Simulation summary

We ran hybrid DFT (HSE06) on ScRh3 (space group P63/mmc) (remark: without LO-TO splitting) and found that its top zone-centre optical mode is 246 cm-1.

When MgHg4STe4 (space group I-4m2) (+1.5% biaxial strain in the (001) plane) is calculated with DFT (PBEsol) (remark: without LO-TO splitting), the top zone-centre optical mode is 260 cm-1.

When Y₂ZrCu₃ (space group P-3m1) is calculated with DFT (PBEsol) (remark: without LO-TO splitting), the top zone-centre optical mode is 169 cm-1.

We ran MACE-MPA-0+D3(BJ) (machine-learned potential) on Sr3TiGeO7 (space group I4mm) (remark: without LO-TO splitting) and found that its top zone-centre optical mode is 661 cm-1.

When Na₃Ca₂TaO₆ (space group Fddd) is calculated with DFT (r2SCAN) (remark: without LO-TO splitting), the top zone-centre optical mode is 683 cm-1.

When Ba₂GaAl (space group R3m) is calculated with DFT (LDA) (remark: without LO-TO splitting), the top zone-centre optical mode is 320 cm-1.

When SrTaF7 (space group P21/m) is calculated with DFT (r2SCAN) (remark: without LO-TO splitting), the top zone-centre optical mode is 661 cm-1.

When WMo₂S₂Se₄ (space group Cm) is calculated with GFN1-xTB (tight binding) (remark: doubtful: it relaxed to a cell whose proportions differ from the given one's by over 8%; without LO-TO splitting), the top zone-centre optical mode is 379 cm-1.

When zinc blende cadmium telluride (+3% shear strain between [001] and [110]) is calculated with PET-OMat-S (machine-learned potential) (remark: without LO-TO splitting), the top zone-centre optical mode is 131 cm-1. Measurements on unstrained CdTe (F-43m) find a highest zone-centre phonon of 141 cm⁻¹ (Raman scattering).

We ran hybrid DFT (HSE06) on GdVO4 (space group I41/a) (remark: without LO-TO splitting) and found that its top zone-centre optical mode is 876 cm-1. As measured, it has a highest zone-centre phonon of 830 cm⁻¹ (Raman).

We ran MACE-MPA-0 (machine-learned potential) on Ti₄S₅ (space group I4/m) (remark: without LO-TO splitting) and found that its top zone-centre optical mode is 279 cm-1.

When Na₃BrF₂ (space group P-3m1) is calculated with DFT (LDA) (remark: without LO-TO splitting), the top zone-centre optical mode is 322 cm-1.